Task: give the experimental result for LiFe(SO4)2 (P21/c, powder, for Fe, 1.85 K).
Answer: ordered moment 4.33 μB

Q: What ordered moment has been measured for NdB6 (Pm-3m, roughly, for Nd)?
A: 1.74 μB.

Task: give the experimental result for Fe2.92GeTe2 (P63/mmc, for Fe, 2 K).
Answer: ordered moment 1.28 μB

Task: give the experimental result for ErMnGe (Pnma, for Er, 2 K).
Answer: ordered moment 7.51 μB